compound  symmetry  experiment  method  remark  bulk over shear modulus  longitudinal sound speed [km/s]  transverse sound speed [km/s]  mean sound speed [km/s]  Debye temperature [K]  minimum lattice thermal conductivity [W/(m K)]
AuInO2  R-3m  -  r2SCAN  -  3.91  4.41  1.93  2.17  264  0.76
Hf3Pd2Al7  R-3m  -  r2SCAN  metallic, and in good metals electrons carry most of the heat  1.53  5.76  3.41  3.77  441  1.1
Mg3ZnAl  C2/m  -  r2SCAN  metallic, and in good metals electrons carry most of the heat  2.68  5.20  2.60  2.92  320  0.79
WTe2  P-6m2  WTe2 (Pmn21): Debye temperature 134 K (from the heat capacity)  r2SCAN+rVV10  -  1.77  2.69  1.53  1.70  170  0.36
YOsB4  Pbam  -  r2SCAN  metallic, and in good metals electrons carry most of the heat  1.26  7.58  4.71  5.19  712  2.0
Pt8As  I4/mmm  -  r2SCAN  metallic, and in good metals electrons carry most of the heat  5.01  4.00  1.59  1.80  215  0.64
Fe3Ga  Immm  -  r2SCAN  metallic, and in good metals electrons carry most of the heat  2.63  5.44  2.73  3.06  396  1.1
CdZnGe2P4  I-4  -  r2SCAN  -  1.71  5.65  3.24  3.60  387  0.88
SrNiS2  P4/nmm  -  r2SCAN  -  2.15  4.68  2.51  2.80  306  0.73
Mg9Ge5  R-3  -  r2SCAN  -  1.35  5.75  3.51  3.88  425  0.96
Sc4C2SbS  P-6m2  -  r2SCAN  metallic, and in good metals electrons carry most of the heat  1.50  7.06  4.19  4.64  540  1.3
2H-CrSe2  -  -  r2SCAN+rVV10  -  1.69  3.46  1.99  2.21  242  0.56